First-principles data

Q: What does r2SCAN+U give for rhombohedral Mn$_{3}$NiCu$_{2}$O$_{8}$ (R-3m, rhombohedral) (at 300 kelvin)?
A: The lattice thermal conductivity is 5.3 W/(m K), the isotopically pure lattice thermal conductivity is 5.4 W/(m K), the lattice thermal conductivity in 100 nm grains is 3.8 W/(m K), the lattice thermal diffusivity is 1.7 mm²/s, the isochoric heat capacity is 3.16 MJ/(m³ K) and the heat capacity weighted anharmonic linewidth percent of frequency is 2.7.

Task: estimate the r2SCAN+D3(BJ) result for Bi2Te3-type In$_{2}$Te$_{3}$ (+3% uniaxial deformation along [11-20]).
Answer: volume 31 Å³ per atom
Measurements on unstrained In2Te3 (F-43m) find a volume of 35.18 Å³/atom (diffraction).